{"formula": "Ir3Ni3Ru", "sg": "P63/m", "xc": "r2SCAN", "ωp [eV]": 3.10, "r.m.s. Fermi speed [×10⁵ m/s]": 1.97, "ρ0λ product [×10⁻¹⁶ Ω m²]": 11.6, "minimum plasma energy ħω_p [eV]": 2.60, "ωp,max [eV]": 3.92, "ρλ product along the best axis [×10⁻¹⁶ Ω m²]": 7.78}
{"formula": "B6TeO12", "sg": "R-3", "case": "(10-11) surface", "xc": "r2SCAN", "surface formation energy [J/m^2]": 0.8}
{"formula": "Ge2MnRhSr", "sg": "I-4m2", "xc": "r2SCAN", "size of the Mn NMR quadrupolar coupling CQ [MHz]": 11.6, "maximum manganese nuclear quadrupole resonance (NQR) frequency [MHz]": 3.40, "zz component of the Rh electric-field-gradient tensor in its principal axis system [×10²¹ V/m²]": 1.54, "EFG asymmetry parameter η at the Rh site": 0.80, "zz component of the Ge electric-field-gradient tensor in its principal axis system [×10²¹ V/m²]": 9.06, "EFG asymmetry parameter η at the Ge site": 0.56}
{"formula": "Al2Cu2SSe3", "sg": "C2", "xc": "Boltzmann equation in r2SCAN", "coherence fraction κC/(κP + κC) at 300 K from r2SCAN BTE calculations [%]": 1.72, "highest-to-lowest directional ratio of lattice thermal conductivity κl at 300 K obtained by solving the BTE with r2SCAN force constants": 1.18, "worst-direction phonon thermal conductivity kph at 300 K (Boltzmann transport, r2SCAN) [W/m-K]": 5.08, "⟨Γ/ω⟩ (phonon BTE, r2SCAN, 300 K) [%]": 2.35, "direction-averaged lattice contribution to the thermal conductivity at 300 K from Boltzmann transport theory at the r2SCAN level [W/m-K]": 5.54}
{"formula": "B2C2Ca", "sg": "I4/mcm", "xc": "r2SCAN", "298 K rms displacement ⟨u_c²⟩^(1/2) of calcium atoms [Å]": 0.074, "u_rms of Ca perpendicular to c at 298 K [Å]": 0.072, "298 K rms displacement ⟨u_c²⟩^(1/2) of boron atoms [Å]": 0.079, "u_rms of B perpendicular to c at 298 K [Å]": 0.057, "298 K rms displacement ⟨u_c²⟩^(1/2) of carbon atoms [Å]": 0.094, "u_rms of C perpendicular to c at 298 K [Å]": 0.055}
{"formula": "As3Be2PSn2", "sg": "C2", "case": "T = 600 K", "xc": "r2SCAN", "upper cut-off frequency enclosing 50% of the integrated spectral thermal conductivity κ(ω) [cm-1]": 47, "upper cut-off frequency enclosing 90% of the integrated spectral thermal conductivity κ(ω) [cm-1]": 91}
{"formula": "CaSn6Y", "sg": "P4/mmm", "xc": "r2SCAN", "DOS(EF) [per eV per atom]": 0.39}
{"formula": "W2B", "sg": "I4/mcm", "case": "at 3 GPa", "xc": "LDA", "DOS near EF (about ±0.2 eV) [states/eV per atom]": 0.587}
{"formula": "hafnium zirconate (HfZrO4)", "sg": "Pc", "case": "substitutional W impurity at the Hf site (W(Hf)), ordered arrangement of the alloy atoms", "xc": "PBE0", "remark": "some electrons of W_Hf(-3) may be the host's own; some electrons of W_Hf(-4) may be the host's own", "trap level Et − Ev (3-/4-) [eV]": 5.76}
{"formula": "KO9U3", "sg": "Cmmm", "xc": "r2SCAN+U", "magnetic moment per atom [μB/atom]": 0.0}
{"formula": "Mn2S6V", "sg": "C2/m", "xc": "r2SCAN+rVV10", "N_3d(EF) of Mn in states/(eV·Mn atom)": 0.21, "N_3d(EF) of V in states/(eV·V atom)": 1.81, "N_3p(EF) of S in states/(eV·S atom)": 0.26}
{"formula": "NaPaS4Y", "sg": "Imma", "xc": "r2SCAN+rVV10", "dNN(Na–S) [Å]": 2.72, "dNN(Pa–S) [Å]": 2.72, "dNN(Y–S) [Å]": 2.74}
{"formula": "Cl7IPu3", "sg": "P3m1", "xc": "r2SCAN+rVV10", "μ_Pu [Bohr magnetons]": 4.96, "μ_I [Bohr magnetons]": -0.04}
{"formula": "zinc-blende copper monobromide", "xc": "r2SCAN+rVV10", "maximum acousto-optic figure of merit M2 for longitudinal waves [10⁻¹⁵ s³/kg]": 17.22, "maximum Brillouin figure of merit n⁷p²/(ρv) [10⁻⁹ m² s/kg]": 514.7, "pressure coefficient of the mean refractive index [10⁻³ per GPa]": 5.89, "max. stress optical coefficient (SOC) [per TPa]": 68.8}
{"formula": "Cu2InMnSe4", "sg": "I-42m", "xc": "OFR2", "computed band gap [eV]": 0.0}
{"formula": "AgAl2CuO4", "sg": "P-6m2", "xc": "r2SCAN+SOC", "remark": "The undoped crystal's own electrons and holes change the coefficient by 10 μV/K or more up to 10¹⁸ per cm³ at 900 K, and the second set's often at heavier doping and lower temperature too. Those values hang on the gap, and on giving electrons and holes the same relaxation time. r2SCAN usually makes a gap too narrow. HSE06 gives these bands a gap of 2.34 eV", "undoped thermopower S at 900 K with relaxation time inversely proportional to the DOS [μV/K]": -613}
{"formula": "Al5CuTe8", "sg": "C2", "case": "T = 300 K", "xc": "r2SCAN+rVV10", "lattice heat conductivity [W/m-K]": 5.4, "phonon thermal conductivity of the isotopically pure crystal [W/m-K]": 5.6, "phonon thermal conductivity for a grain size of 100 nm [W/m-K]": 2.8, "lattice thermal diffusivity [mm²/s]": 4.3, "CV [MJ/(m³ K)]": 1.28, "heat-capacity-weighted mean anharmonic linewidth relative to frequency (%)": 0.82}
{"formula": "Cd2MgS2Se2Zn", "sg": "Pm", "xc": "PBEsol", "remark": "doubtful", "total (electronic + ionic) dielectric constant": 10}
{"formula": "Hg2PaF7", "sg": "Cc", "xc": "r2SCAN+rVV10", "ΔEf [eV atom⁻¹]": -3.0}
{"formula": "Au3In", "sg": "I4/mmm", "xc": "r2SCAN", "ΔEf [eV atom⁻¹]": -0.1}
{"formula": "Mg4N4Ti", "sg": "P-1", "case": "native Mg interstitial (Mg(i))", "xc": "HSE06", "remark": "further charges may be stable", "trap level Et − Ev (2+/+) [eV]": 1.94, "trap depth Ec − Et (2+/+) [eV]": 0.85}
{"formula": "alpha-O4Sr2V", "sg": "I4/mmm", "case": "u: 4.7, j: 0.48, bands: r2scan, kelvin: 600", "xc": "r2SCAN+DMFT on the frontier bands at 600 K with U = 4.7 eV and J = 0.48 eV, paramagnetic", "long-lived local moment along one axis from paramagnetic DMFT on the frontier bands [Bohr magnetons]": 1}
{"formula": "In3AsSe6", "sg": "P-1", "xc": "the study of doping limits (r2SCAN+rVV10, against HSE06's band edges)", "n-type pinning energy below the CBM [eV]": 0.26}
{"formula": "In", "sg": "I4/mmm", "case": "+3% uniaxial strain along [001]", "lab value": "unstrained In (I4/mmm): band gap 0 eV (a metal, no gap)", "xc": "HSE12", "computed band gap [eV]": 0.0}
{"formula": "As2MgO6", "sg": "P63/mcm", "case": "T = 300 K", "xc": "r2SCAN", "third-order anharmonic force in classically sampled thermal configurations as a percent of the harmonic force": 11, "percentage contribution of four-phonon processes to the scattering of heat-carrying phonons": 7, "percentage contribution of tunneling to thermal conductivity": 3}
{"formula": "Ca4In2N", "sg": "I41/amd", "case": "negative charge carriers (e⁻)", "xc": "r2SCAN+SOC", "remark": "The undoped crystal's own electrons and holes change the coefficient by 10 μV/K or more up to 10²¹ per cm³ at 300 K, up to 10²¹ at 600 K and up to 10²¹ at 900 K, and the second set's often at heavier doping and lower temperature too. Those values, of which some even have their sign reversed, hang on the overlap, and on giving electrons and holes the same relaxation time. r2SCAN can close a real gap. HSE06 gives these bands no gap", "thermoelectric power at 300 K and a carrier density of 1e+18 cm⁻³ [μV/K]": 12, "thermoelectric power at 300 K and a carrier density of 1e+19 cm⁻³ [μV/K]": 12, "thermoelectric power at 300 K and a carrier density of 1e+20 cm⁻³ [μV/K]": 11, "thermoelectric power at 300 K and a carrier density of 1e+21 cm⁻³ [μV/K]": 9}
{"formula": "PbCdSn2Te4", "sg": "Pmmm", "xc": "optB88-vdW", "volume [A^3/atom]": 32}
{"formula": "GeO8Si2Sn", "sg": "Cmmm", "xc": "r2SCAN", "electron effective mass [m_e]": 0.33}
{"formula": "Co2HfZr", "sg": "Cmcm", "xc": "r2SCAN", "ωp [eV]": 4.53, "r.m.s. Fermi speed [×10⁵ m/s]": 5.34, "ρ0λ product [×10⁻¹⁶ Ω m²]": 13.3, "minimum plasma energy ħω_p [eV]": 4.42, "ωp,max [eV]": 4.66, "ρλ product along the best axis [×10⁻¹⁶ Ω m²]": 12.6}
{"formula": "C20H36N4O4P2S4", "sg": "P-1", "xc": "HSE06", "computed band gap [eV]": 3.4}
{"formula": "Al23BiIn8P32", "sg": "P-42m", "xc": "r2SCANh", "computed band gap [eV]": 1.2}
{"formula": "AsBi3Y4", "sg": "Cmmm", "xc": "r2SCAN+rVV10", "volume [A^3/atom]": 29}